* Al2Se3 [P21/c]: r2SCAN+rVV10 cell volume per atom 26 Å^3/atom; vs experiment: Al2Se3 (Cc): volume 24.63 Å³/atom (diffraction)
* Al6BGaN8 [P3m1]: HSE06 cell volume per atom 10 Å^3/atom
* ordered Hg0.5Zn0.5Te [P3m1]: HSE06 cell volume per atom 32 Å^3/atom
* γ-GeSe [P63mc]: LDA cell volume per atom 22 Å^3/atom; vs experiment: GeSe (Pnma): volume 22.57 Å³/atom (diffraction)
* C18H8N4O2 [P21/c], pressure: 2 GPa: MACE-MPA-0+D3(BJ) (machine-learned potential) cell volume per atom 9 Å^3/atom; vs experiment: C18H8N4O2 (P21/c) at ambient pressure: volume 10.16 Å³/atom (296 K, diffraction)
* Bi3O6Y [P-1]: r2SCAN+U cell volume per atom 17 Å^3/atom
* C4MoSiW2 [P3m1]: HSE12s+SOC cell volume per atom 12 Å^3/atom
* MgSnTe2 [R-3m]: r2SCAN+rVV10 cell volume per atom 29 Å^3/atom
* Sb2SnTe3 [P-3m1]: vdW-DF-cx cell volume per atom 31 Å^3/atom
* O6SnSr2Zr [C2/m]: PBEsol cell volume per atom 13 Å^3/atom
* MgGe2 [P6/mmm]: HSE06 (remark: doubtful: it relaxed to a cell whose proportions differ from the given one's by over 8%) cell volume per atom 19 Å^3/atom
* wurtzite AlSb: HSE06+D3 cell volume per atom 28 Å^3/atom; vs experiment: AlSb (F-43m): volume 28.86 Å³/atom (diffraction)
* Sr2GeO4 [Fddd]: r2SCAN+D3(BJ) cell volume per atom 16 Å^3/atom
* SrY4Zn5 [P4/mmm]: r²SCAN cell volume per atom 24 Å^3/atom
* FLiMnO4S [P-1]: r2SCAN+U cell volume per atom 12 Å^3/atom
* NbIrCo [P63/mmc]: AM05 cell volume per atom 14 Å^3/atom